{"formula": "rhombohedral molybdenum diboride", "experimental value": "bulk modulus 296 GPa (powder, synchrotron XRD in diamond anvil cell)", "xc": "r²SCAN", "bulk modulus [GPa]": 312}
{"formula": "ordered CuTe₀.₅Se₀.₅", "sg": "R3m", "xc": "r²SCAN", "bulk modulus [GPa]": 68}
{"formula": "Fe₃CoAs₄", "sg": "Pm", "xc": "r²SCAN", "bulk modulus [GPa]": 94}
{"formula": "YAgSn", "sg": "P6₃mc", "xc": "r²SCAN", "bulk modulus [GPa]": 78}